Task: estimate the r2SCAN+rVV10 result for C8H6AgN3O2 in P2_1/c.
Answer: atomic volume 10.1 A^3/atom

Q: What does r²SCAN give for LaCu4Si2 in Cmmm?
A: The atomic volume is 15.5 A^3/atom.

In the lab, U3Si (I4/mcm) shows a volume of 19.77 Å³/atom (diffraction).
Q: What does GGA-PBEsol give for U3Si in I4/mcm?
A: The atomic volume is 18.4 A^3/atom.

When Tl6SI4 (P4/mnc) is measured, the volume is 36.69 Å³/atom (293 K, diffraction).
Task: estimate the r2SCAN+rVV10 result for Tl6SI4 in P4/mnc.
Answer: atomic volume 36.5 A^3/atom